HSE06 hybrid DFT run on α-Al2O3, H_i-H_i finished: E_bind (EF = Ev + Eg/2, > 0 is attractive) = 0.32 eV, E_bind (n-type limit, EF = Ec, > 0 is attractive) = -0.25 eV, E_bind (neutral defects, > 0 is attractive) = 4.20 eV
HSE06 hybrid DFT run on GaP in P42/mnm, Se_P defect, 1 in every 16 substituted finished: calculated largest gap near EF = 1.727 eV, calculated HOMO-LUMO gap = 0.000 eV; vs measured: undoped GaP (phase not stated): band gap = 2.26 eV (indirect, approximate)
r2SCAN+rVV10 run on BrClGe in P-1 finished: ΔHf = -0.7 eV per atom
HSE06 hybrid DFT run on CdCu2S2SiTe2 in Fmm2 finished: net magnetization = 0.0 μ_B/atom
r2SCAN shifted to the HSE06 gap run on F6GaHgLi in P-31c finished: refractive index extrapolated to infinite wavelength = 1.54, high-frequency dielectric constant = 2.39, refractive index at 589 nm = 1.56, optical anisotropy Δn in the long-wavelength limit = 0.005, optical anisotropy Δn (589 nm) = 0.006, Abbe's number = 55
r2SCAN+rVV10 run on C26H36N2O2 in P-1 finished: nearest-neighbour bond length d(H–O) = 1.01 angstrom, nearest-neighbour bond length d(C–H) = 1.09 angstrom, nearest-neighbour bond length d(C–O) = 1.36 angstrom, minimum C–C interatomic distance = 1.39 angstrom, nearest-neighbour bond length d(C–N) = 1.47 angstrom
r2SCAN meta-GGA run on Fe3Sc2Si in P63/mmc finished: Sc 3d electron count per atom (filled states) = 2.0, Sc 3d-band center vs. EF (occupied states) = -1.82 eV, Fe 3d electron count per atom (filled states) = 6.8, Fe 3d-band center vs. EF (occupied states) = -2.28 eV, Si 3p electron count per atom (filled states) = 3.4, Si 3p-band center vs. EF (occupied states) = -3.47 eV
r2SCAN meta-GGA run on NaHg2 in P6/mmm finished: atomic volume = 24 A^3/atom; vs measured: volume = 23.58 Å³/atom (diffraction)
r2SCAN+rVV10 with HSE06 band edges run on ordered CdSe0.5S0.5 in P3m1, F_S defect, at the chemical potential limit most favorable to the defect (remark: further charges may be stable) finished: formation energy ΔEf with the Fermi level at the center of the bandgap = 0.66 eV
r2SCAN+rVV10 shifted to the HSE06 gap run on Ba2AuN in R-3m finished: RI at 589 nm (polarization ⊥ c) = 3.68, index of refraction along c at a wavelength of 589 nm = 4.27
r2SCAN meta-GGA run on HfNiSi in Pnma finished: mean CLTE (1000 K) = 9.2 ppm/K, mean CLTE (1300 K) = 9.2 ppm/K
evGW0@r2SCAN run on ordered Na0.5Li1.5ZrSe3 in C2 finished: calculated electronic band gap = 2.2 eV
r2SCAN meta-GGA run on Ca2In8Pt in P4/mmm finished: atomic volume = 24 A^3/atom
r2SCAN+rVV10 run on NaCaAcBr6 in P-31c finished: magnitude of CQ(Br) = 65.7 MHz, highest Br NQR frequency = 33.7 MHz
r2SCAN+rVV10 run on C2H10Li2N2O8S2 in C2/c finished: Li phonon band center = 435 cm⁻¹, C phonon band center = 820 cm⁻¹, O phonon band center = 500 cm⁻¹, N phonon band center = 726 cm⁻¹, H phonon band center = 1774 cm⁻¹, S phonon band center = 677 cm⁻¹
r2SCAN meta-GGA run on Ni3ZnZr3 in Cmcm finished: imaginary dielectric function ε2 (interband only) at 0.5 eV = 105, imaginary dielectric function ε2 (interband only) at 0.75 eV = 57, imaginary dielectric function ε2 (interband only) at 1 eV = 42, imaginary dielectric function ε2 (interband only) at 1.25 eV = 34, imaginary dielectric function ε2 (interband only) at 1.5 eV = 27, imaginary dielectric function ε2 (interband only) at 2 eV = 19
r2SCAN meta-GGA run on Hf2N2O in P1 finished: hole mass 9° off the (010) normal = 0.91 m₀, hole effective mass at 9° from [10−1] = 1.2 m₀, hole effective mass at 13° from [101] = 5.9 m₀
r2SCAN+rVV10 run on Ba2GeK4P4 in Cc finished: valence-band separation Ev1 − Ev2 = 0.02 eV
r2SCAN+rVV10 run on melt-quenched amorphous Nb0.26Pb0.16Te0.58O1.97 (remark: a learned potential made the glass) finished: harmonic specific heat at 500 K = 0.410 J/g·K, harmonic specific heat at 600 K = 0.423 J/g·K
HSE06 hybrid DFT run on BeCd2O3 in Cmc21 finished: atomic volume = 12 A^3/atom
r2SCAN meta-GGA run on PbSnMgSe3 in Imm2 (remark: doubtful) finished: hole effective mass mh* harmonically averaged over directions = 0.301 m₀
r2SCAN+rVV10 with dielectric-dependent hybrid r2SCAN band edges run on InAs(100)/InP(100) junction, coincidence cell 2 finished: VBO (InAs − InP) = 0.43 eV
HSE06 hybrid DFT run on Co3CuGa4 in P4/mmm finished: calculated electronic band gap = 0.0 eV
derived from diffusion Monte Carlo on cohesion (with LDA's fixed nodes) and from the RPA on formation and cohesion (on r2SCAN's orbitals) run on CaC2-type C2Sr finished: RPA underestimate of E_coh = 0.30 eV per atom